{"formula": "B3 beryllium telluride", "case": "+1.5% isotropic strain within the (001) plane", "xc": "PET-OMAD-S (machine-learned potential)", "total energy per atom referenced to zero strain [meV/atom]": 3.068, "average of the two in-plane principal stresses (tension taken as positive) [GPa]": 1.457}
{"formula": "Zr2CH", "sg": "Fd-3m", "xc": "DFT (PBE)", "magnetic moment per atom [Bohr magnetons per atom]": 0.00}
{"formula": "HoAu3", "sg": "P21/m", "xc": "DFT (PBE)", "remark": "4f moments left out", "magnetic moment per atom [Bohr magnetons per atom]": 0.00}
{"formula": "rock-salt PbSe", "sg": "Fm-3m", "expt.": "smallest direct gap 0.29 eV (rocksalt, 300 K, direct)", "xc": "hybrid DFT (HSE06)", "calculated direct band gap [eV]": 0.72}
{"formula": "thallium orthosilicate", "sg": "P4_2/n", "xc": "DFT (r2SCAN)", "magnetic moment per atom [Bohr magnetons per atom]": 0.00}
{"formula": "rock-salt rubidium fluoride", "sg": "Fm-3m", "case": "P = 1 GPa", "expt.": "RbF (Fm-3m) at ambient pressure: volume 22.43 Å³/atom (diffraction)", "xc": "rSCAN", "mean atomic volume [Å³/atom]": 21.5}
{"formula": "LiBrO4", "sg": "Cmcm", "xc": "rev-vdW-DF2", "formation energy [eV per atom]": -0.37}
{"formula": "Li3SbS4", "sg": "I-42m", "xc": "DFT (r2SCAN)", "magnetic moment per atom [Bohr magnetons per atom]": 0.00}
{"formula": "CoPd2Pt2", "sg": "I4/mmm", "xc": "DFT (r2SCAN)", "remark": "the magnetic order is undecided", "highest magnetic moment on any atom [μB]": 2.29, "magnetisation μ_0M [T]": 0.54, "magnitude of the spin polarisation P at the Fermi energy [%]": 49, "energy advantage of parallel spin alignment over the best alternative arrangement [meV per magnetic atom]": 2}
{"formula": "GaCdF5", "sg": "Immm", "xc": "DFT (r2SCAN)", "formation energy [eV per atom]": -2.70}
{"formula": "AlGaInSb3", "sg": "Imm2", "xc": "PET-MAD-S 1.6 (machine-learned potential)", "lowest zone-centre optic mode frequency (negative when imaginary) [1/cm]": 46.99}
{"formula": "ScMnGe", "sg": "P-62m", "xc": "DFT (r2SCAN)", "highest magnetic moment on any atom [μB]": 3.55, "magnetisation μ_0M [T]": 0.00, "magnitude of the spin polarisation P at the Fermi energy [%]": 0.0, "energy advantage of parallel spin alignment over the best alternative arrangement [meV per magnetic atom]": -54}